ZnBeS₂ (Pmn2₁, #31) by r2SCAN meta-GGA → hole effective mass along the a axis 0.30 m₀, hole effective mass along the c axis 1.1 m₀
AlGaN₂(100) [wurtzite (11-20)]/NaMgF₃(010) by r²SCAN+rVV10 → work of separation W_sep 1.96 J/m2, d_min (film–substrate) 1.85 Å, interface dipole 1.32 eV
La₄Pd₅Cu₂ (P2/m, #10) by r2SCAN meta-GGA → elastic tensor component C11 108 GPa, elastic tensor component C12 68.1 GPa, elastic tensor component C13 66.5 GPa, elastic tensor component C22 118 GPa, elastic tensor component C23 65.0 GPa, elastic tensor component C33 125 GPa
InAsO₄·H₂O (P1̄, #2) by r2SCAN meta-GGA → elastic tensor component C11 93.9 GPa, elastic tensor component C12 34.3 GPa, elastic tensor component C13 -2.1 GPa, elastic tensor component C22 155 GPa, elastic tensor component C23 25.7 GPa, elastic tensor component C33 128 GPa
PbPuCl₆ (R3̄, #148) by r²SCAN+U → volume per atom 31 Å^3/atom
TiNb2Mo3 (Cmmm), -0.75% biaxial strain in the (010) plane by DFT (PBEsol) → density of states within about 0.2 eV of the Fermi energy 0.983 states/eV per atom, strain energy 1.311 meV atom⁻¹, mean biaxial stress (tension positive) -1.727 GPa
ordered Hf₀.₅Zr₀.₅O₂ (Pc, #7), Y_Zr–Ga_Hf complex, an ordered alloy by r2SCAN meta-GGA (remark: the host may rearrange around Ga_Hf–Y_Zr(+1)) → E(+/0) - E_VBM -0.08 eV
zinc-blende CdSe (F-43m), In on Cd's site, in the growth that favours it most by r²SCAN+rVV10 with HSE06 band edges (remark: further charges may be stable) → charge-state +1 formation energy (E_F at the VB maximum) -1.24 eV, charge-state 0 formation energy (E_F at the VB maximum) 0.26 eV
Ba₃In(BO₃)₃ (R3̄, #148), n-type carriers by HSE06 with spin–orbit coupling → S at carrier concentration 1e+18 cm⁻³ and T = 600 K -523 μV/K, S at carrier concentration 1e+19 cm⁻³ and T = 600 K -327 μV/K, S at carrier concentration 1e+20 cm⁻³ and T = 600 K -147 μV/K, S at carrier concentration 1e+21 cm⁻³ and T = 600 K -23 μV/K
Dy₃Co₆Sn₅ (Immm, #71) by r2SCAN meta-GGA → Bader volume averaged over Dy sites 17.1 Å3, Bader volume averaged over Co sites 14.8 Å3, Bader volume averaged over Sn sites 23.8 Å3
SrDy₂S₄ (Pnma, #62), at 600 K by r2SCAN meta-GGA → ω at 50% κ_ph accumulation (100 nm grains) 49 1/cm, ω at 90% κ_ph accumulation (100 nm grains) 114 1/cm
YNbN₂ (P6₃/mmc, #194), +1.5% biaxial strain in the (0001) plane by HISS → calculated lowest direct band-gap energy E_dir 1.010 eV, strain energy 9.668 meV atom⁻¹, mean biaxial stress (tension positive) 8.481 GPa
SrCuRuO6 (C2) by HSE06 hybrid DFT → calculated bandgap 1.1 eV
Y2RuAl4Ge2 (I4/mmm) by r2SCAN meta-GGA → lightness (L*) 71, CIELAB red-green coordinate a* 2, b* (CIELAB color) 1, metric chroma C*_ab 3
indium germanate (Fd3̄m, #227), (111) surface by r2SCAN meta-GGA (remark: may be polar) → E_surf 1.6 J/m2
Ag2HgGeS4 (Pc) by HSE06 hybrid DFT → calculated bandgap 1.5 eV
NbCrIr₂ (P4/mmm, #123) by r2SCAN meta-GGA → volume per atom 15 Å^3/atom
Sr₂Si(CN₂)₄ (I4̄2m, #121) by r²SCANh (remark: without LO-TO splitting) → ω_max(Γ) 2206 1/cm
LaPuNI₂Br (C2/m, #12) by r²SCAN+rVV10 → N NQCC (absolute value) 1.00 MHz, highest-frequency N NQR line 0.967 MHz, EFG V_zz (Br) 6.59 ×10²¹ V/m², bromine electric field gradient (EFG) asymmetry parameter 0.12, Br NQCC (absolute value) 49.2 MHz, highest-frequency Br NQR line 24.7 MHz
Ni₃Ge (P6₃/mmc, #194), +1.2% uniaxial strain along [1-100] by PET-OMat-S (machine-learned potential) → volume per atom 11 Å^3/atom
double perovskite Ba₂MgMoO₆ by HSE06 hybrid DFT → calculated E_g^dir 3.51 eV [lab value: band gap 2.7 eV (powder, diffuse reflectance)]
LiTiIO₆ (R3̄, #148), (0001) surface by HSE06, with the vacuum from r²SCAN+rVV10 → surface ionization energy I from DFT-HSE06 9.99 eV, E_vac − E_CBM (HSE06, most stable face) 6.01 eV
TlCeGeS₄ (P1̄, #2) by r²SCAN+rVV10 → effective electron mass at 3° to the a direction 3.9 m₀, electron effective mass m* along a direction tilted 8° from the reciprocal axis b* 8.2 m₀, electron effective mass m_e* at 8° from c 10 m₀
rutile VO2 (P42/mnm) by SCAN → net magnetic moment μ 0.3 Bohr magnetons per atom
CaAuSi (Pnma, #62) by r2SCAN meta-GGA → 5d-projected electron count per Au site in the occupied bands 9.6, barycentre of the filled part of the Au 5d band referenced to the Fermi energy -5.29 eV, 3p-projected electron count per Si site in the occupied bands 3.6, barycentre of the filled part of the Si 3p band referenced to the Fermi energy -2.80 eV
YPt₂(110)/BP(110) by r²SCAN+rVV10 → d_min (film–substrate) 2.22 Å, interface dipole -1.17 eV
GaAlP2 (P3m1) by TM → directionally averaged hole effective mass (harmonic mean) 0.351 m₀
Zr2WO4(PO4)2 (Pbcn), N on O's site, site 8d at 0.07 0.35 0.87, in the growth that favours it most by r²SCAN with HSE06 band edges → charge-state +2 formation energy (E_F at the VB maximum) 1.62 eV, charge-state +1 formation energy (E_F at the VB maximum) 2.62 eV, charge-state 0 formation energy (E_F at the VB maximum) 3.77 eV, charge-state -1 formation energy (E_F at the VB maximum) 5.81 eV
BaAg₆P₂ (P4/mmm, #123) by r2SCAN meta-GGA → density of states at the Fermi level 0.24 per eV per atom
gallium(III) sulfide (Imm2, #44), O_S center, site 2a at 0 0 0.24 by r²SCAN with HSE06 band edges → number of unpaired electrons in the +1 charge state 1, number of unpaired electrons in the 0 charge state 0.00, number of unpaired electrons in the -2 charge state 0.00
Ti4GaSn (P-6m2) by DFT (PBEsol) → ΔE_f -0.4 eV/atom
Sc2Ir3Al (P63/mmc) by r2SCAN meta-GGA → reflectance dip wavelength 540 nm, reflectance R(λ_dip) 48 %